Calculated properties

MoGaAl4 (P6_322, no. 182)
functional: a learned potential, on a structure that the potential relaxed and DFT didn't
volume by a learned potential, on a structure that it relaxed and DFT didn't: 15.28 Å³ per atom
formation energy by a learned potential, on a structure that it relaxed and DFT didn't: -0.195 eV per atom
energy above rivals by a learned potential, on a structure that it relaxed and DFT didn't: 40 meV per atom

SrCuGe2Si (I4mm)
functional: a learned potential, on a structure that the potential relaxed and DFT didn't
volume by a learned potential, on a structure that it relaxed and DFT didn't: 19.05 Å³ per atom
formation energy by a learned potential, on a structure that it relaxed and DFT didn't: -0.314 eV per atom
energy above rivals by a learned potential, on a structure that it relaxed and DFT didn't: 46 meV per atom

LiPt2Cd5 (P4/mmm, no. 123)
functional: a learned potential, on a structure that the potential relaxed and DFT didn't
volume by a learned potential, on a structure that it relaxed and DFT didn't: 17.30 Å³ per atom
formation energy by a learned potential, on a structure that it relaxed and DFT didn't: -0.333 eV per atom
energy above rivals by a learned potential, on a structure that it relaxed and DFT didn't: 17 meV per atom

Li11Cu7Sb2 (P-3m1, no. 164)
functional: a learned potential, on a structure that the potential relaxed and DFT didn't
volume by a learned potential, on a structure that it relaxed and DFT didn't: 15.52 Å³ per atom
formation energy by a learned potential, on a structure that it relaxed and DFT didn't: -0.274 eV per atom
energy above rivals by a learned potential, on a structure that it relaxed and DFT didn't: 26 meV per atom

CaFeP (Pnma, no. 62)
functional: a learned potential, on a structure that the potential relaxed and DFT didn't
volume by a learned potential, on a structure that it relaxed and DFT didn't: 17.86 Å³ per atom
formation energy by a learned potential, on a structure that it relaxed and DFT didn't: -0.663 eV per atom
energy above rivals by a learned potential, on a structure that it relaxed and DFT didn't: 199 meV per atom

CaY2Mg5B2 (P3m1, no. 156)
functional: a learned potential, on a structure that the potential relaxed and DFT didn't
volume by a learned potential, on a structure that it relaxed and DFT didn't: 22.24 Å³ per atom
formation energy by a learned potential, on a structure that it relaxed and DFT didn't: -0.133 eV per atom
energy above rivals by a learned potential, on a structure that it relaxed and DFT didn't: 133 meV per atom

YPdH3 (Pm-3m)
functional: a learned potential, on a structure that the potential relaxed and DFT didn't
volume by a learned potential, on a structure that it relaxed and DFT didn't: 9.84 Å³ per atom
formation energy by a learned potential, on a structure that it relaxed and DFT didn't: -0.463 eV per atom
energy above rivals by a learned potential, on a structure that it relaxed and DFT didn't: 169 meV per atom

BeCO3 (Pmmn, no. 59)
functional: a learned potential, on a structure that the potential relaxed and DFT didn't
volume by a learned potential, on a structure that it relaxed and DFT didn't: 9.28 Å³ per atom
formation energy by a learned potential, on a structure that it relaxed and DFT didn't: -2.032 eV per atom
energy above rivals by a learned potential, on a structure that it relaxed and DFT didn't: 146 meV per atom
experimental value: BeCO3 (phase not stated): formation enthalpy -1025.1 kJ/mol (298.15 K)

NbP5O15 (C2, no. 5)
functional: a learned potential, on a structure that the potential relaxed and DFT didn't
volume by a learned potential, on a structure that it relaxed and DFT didn't: 13.54 Å³ per atom
formation energy by a learned potential, on a structure that it relaxed and DFT didn't: -2.358 eV per atom
energy above rivals by a learned potential, on a structure that it relaxed and DFT didn't: 61 meV per atom

MnSeO3 (R3c, no. 161)
functional: a learned potential, on a structure that the potential relaxed and DFT didn't
volume by a learned potential, on a structure that it relaxed and DFT didn't: 12.51 Å³ per atom
formation energy by a learned potential, on a structure that it relaxed and DFT didn't: -1.394 eV per atom
energy above rivals by a learned potential, on a structure that it relaxed and DFT didn't: 107 meV per atom
experimental value: MnSeO3 (P21/c): volume 14.76 Å³/atom (293 K, diffraction); MnSeO3 (amorphous): formation enthalpy -165.9 kcal/mol, or -1.439 eV/atom (298 K, solution calorimetry)

Zr2SeS2 (P-3m1)
functional: a learned potential, on a structure that the potential relaxed and DFT didn't
volume by a learned potential, on a structure that it relaxed and DFT didn't: 21.13 Å³ per atom
formation energy by a learned potential, on a structure that it relaxed and DFT didn't: -1.638 eV per atom
energy above rivals by a learned potential, on a structure that it relaxed and DFT didn't: 120 meV per atom

Ga2Al3 (Pmmm, no. 47)
functional: a learned potential, on a structure that the potential relaxed and DFT didn't
volume by a learned potential, on a structure that it relaxed and DFT didn't: 18.39 Å³ per atom
formation energy by a learned potential, on a structure that it relaxed and DFT didn't: 0.070 eV per atom
energy above rivals by a learned potential, on a structure that it relaxed and DFT didn't: 70 meV per atom